D022 TiAl<sub>3</sub> (space group I4/mmm), pH: 7 by a Pourbaix diagram (r2SCAN, with tabulated energies of ions and oxides) → driving force to decompose in water at pH 7 and 1.23 V 8.06 eV per atom, share of its atoms other than O and H that dissolve or leave as gas at pH 7 and 1.23 V 0.00 %, volume of the solids with oxygen that it turns into at pH 7 and 1.23 V, over its own 2.7